With r²SCAN+rVV10, we obtain for Ba4In2S5Se2 in P4/mbm, #127 (calculated at 600 K) a κ_lat (a axis) of 0.73 W/m·K, a κ_L along b of 0.73 W/m·K and a lattice thermal conductivity κ_l in the c direction of 0.75 W/m·K.
Calculations on α-lanthanum disulfide (calculated at 600 K) with DFT-r2SCAN yield a κ_lat (a axis) of 1.5 W/m·K, a κ_L along b of 1.6 W/m·K and a lattice thermal conductivity κ_l in the c direction of 1.5 W/m·K.
With DFT-r2SCAN, we obtain for Al2Se6Zn3 in R3, #146 (calculated at 600 K) a κ_lat (a axis) of 3.0 W/m·K, a κ_L along b of 3.0 W/m·K and a lattice thermal conductivity κ_l in the c direction of 3.3 W/m·K.
Experimentally, ZnWO4 (P2/c) has a thermal conductivity of 4.76 W/(m K) (along a, 300 K, steady-state longitudinal heat flow). With DFT-r2SCAN, we obtain for ZnWO4 (zinc tungstate) in P2/c, #13 (calculated at 300 K) a κ_L of 4.4 W/m·K, a k_L (no isotope scattering) of 4.4 W/m·K, a lattice thermal conductivity κ_L for 100 nm grains of 3.5 W/m·K, a phononic thermal diffusivity of 1.5 mm²/s, a constant-volume volumetric heat capacity ρc_v of 2.83 MJ/(m³ K) and a C_v-weighted anharmonic phonon linewidth as % of frequency of 2.5.
With DFT-r2SCAN, we obtain for GeNb2O6 in R3m (at 300 K) a κ_L of 2.0 W/m·K, a k_L (no isotope scattering) of 2.1 W/m·K, a lattice thermal conductivity κ_L for 100 nm grains of 1.6 W/m·K, a phononic thermal diffusivity of 0.86 mm²/s, a constant-volume volumetric heat capacity ρc_v of 2.37 MJ/(m³ K) and a C_v-weighted anharmonic phonon linewidth as % of frequency of 5.8.
With r²SCAN+U, we obtain for BiFeO6Sr2 in P2_1/c, #14 (calculated at 300 K) a κ_lat (a axis) of 3.0 W/m·K, a κ_L along b of 2.9 W/m·K and a lattice thermal conductivity κ_l in the c direction of 3.1 W/m·K.
With r²SCAN+rVV10, we obtain for As3Ge2Sn in C2/m, #12 (calculated at 300 K) a κ_lat (a axis) of 4.1 W/m·K, a κ_L along b of 21 W/m·K and a lattice thermal conductivity κ_l in the c direction of 5.6 W/m·K.
With r²SCAN+U, we obtain for F6Fe2Li in P4_2nm, #102 (calculated at 300 K) a κ_L of 3.3 W/m·K, a k_L (no isotope scattering) of 3.3 W/m·K, a lattice thermal conductivity κ_L for 100 nm grains of 2.8 W/m·K, a phononic thermal diffusivity of 1.1 mm²/s, a constant-volume volumetric heat capacity ρc_v of 3.11 MJ/(m³ K) and a C_v-weighted anharmonic phonon linewidth as % of frequency of 3.8.